Computed values

MACE-MPA-0 (machine-learned potential) gives monoclinic CaH4O2BrCl [Cm] (at the lattice parameters of SrH4O2BrCl) (remark: without LO-TO splitting) a highest zone-center phonon of 3515 cm⁻¹. r2SCAN+rVV10 gives La3MgBi5 [P63/mcm] (remark: without LO-TO splitting) a highest zone-center phonon of 233 cm⁻¹. MACE-MPA-0 (machine-learned potential) predicts that tetragonal InAgTe2 [I-42d] (-1.6% equibiaxial strain in (100)) (remark: without LO-TO splitting) has a highest zone-center phonon of 155 cm⁻¹. Measurements on unstrained InAgTe2 (I-42d) find a highest zone-centre phonon of 168 cm⁻¹ (far-infrared reflectivity). GFN1-xTB (tight binding) predicts that rock-salt VC [Fm-3m] (remark: without LO-TO splitting) has a highest zone-center phonon of 429 cm⁻¹. r2SCAN+rVV10 gives triclinic FeMo2O10 [P-1] (remark: without LO-TO splitting) a highest zone-center phonon of 1598 cm⁻¹. GFN1-xTB (tight binding) predicts that monoclinic MoNb6 [C2/m] (remark: without LO-TO splitting) has a highest zone-center phonon of 172 cm⁻¹. DFT-PBEsol predicts that rhombohedral MoNa3O3F3 [R3] (remark: without LO-TO splitting) has a highest zone-center phonon of 900 cm⁻¹. PET-OMat-S+D3(BJ) (machine-learned potential) predicts that tetragonal Bi2OS2 [P4/nmm] (remark: without LO-TO splitting) has a highest zone-center phonon of 470 cm⁻¹. SevenNet-0 (machine-learned potential) predicts that NaClF6 [R-3m] (remark: without LO-TO splitting) has a highest zone-center phonon of 542 cm⁻¹. DFT-PBEsol predicts that orthorhombic ordered Zn0.5Cd0.5Br2 [P2221] (remark: without LO-TO splitting) has a highest zone-center phonon of 222 cm⁻¹. DFT-PBEsol gives orthorhombic CdBeSeTe [Pmm2] (uniaxial strain ε = +1% along [001]) (remark: without LO-TO splitting) a highest zone-center phonon of 468 cm⁻¹. HSE06+D3(BJ) predicts that trigonal ordered In0.5Ga0.5S0.75Se0.25 [P3m1] (at a pressure of 3 GPa) (remark: without LO-TO splitting) has a highest zone-center phonon of 358 cm⁻¹. DFT (r2SCAN) predicts that monoclinic ZrCu2TeSeS [C2/m] (remark: without LO-TO splitting) has a highest zone-center phonon of 318 cm⁻¹. hybrid DFT (HSE06) gives cubic BiSc3N [Pm-3m] (remark: without LO-TO splitting) a highest zone-center phonon of 453 cm⁻¹. r2SCAN+rVV10 gives Rb2K2HgSb2 [R-3m] (remark: without LO-TO splitting) a highest zone-center phonon of 190 cm⁻¹. hybrid DFT (HSE06) gives tetragonal SnCuNb4 [I422] (at the lattice parameters of Nb4CuGa) (remark: without LO-TO splitting) a highest zone-center phonon of 336 cm⁻¹. DFT-PBEsol gives tetragonal Pd3Pt2 [I4/mmm] (under biaxial strain of +1.5% in the (110) plane, other dimensions fixed) (remark: without LO-TO splitting) a highest zone-center phonon of 195 cm⁻¹. PET-OMat-S (machine-learned potential) gives monoclinic Zn8Ag3 [C2/m] (remark: without LO-TO splitting) a highest zone-center phonon of 161 cm⁻¹. DFT (r2SCAN) gives Na2CdSnS4 [I-4] (+2.25% shear strain between [110] and [001]) (remark: without LO-TO splitting) a highest zone-center phonon of 350 cm⁻¹. DFT (r2SCAN) gives Na2Cd(SO4)2·2H2O [P21/c] (remark: without LO-TO splitting) a highest zone-center phonon of 3399 cm⁻¹. DFT (r2SCAN) predicts that tetragonal GaNaO2 [I-42d] (remark: without LO-TO splitting) has a highest zone-center phonon of 738 cm⁻¹. DFT (r2SCAN) predicts that tetragonal BeCdO2 [I-42d] (remark: without LO-TO splitting) has a highest zone-center phonon of 700 cm⁻¹. DFT-PBEsol gives rhombohedral Al3RuTa2 [R-3m] (remark: without LO-TO splitting) a highest zone-center phonon of 544 cm⁻¹. PBE0 gives orthorhombic CdBe2SSe2 [Cmc21] (at the lattice parameters of Be2ZnSSe2) (remark: without LO-TO splitting) a highest zone-center phonon of 596 cm⁻¹.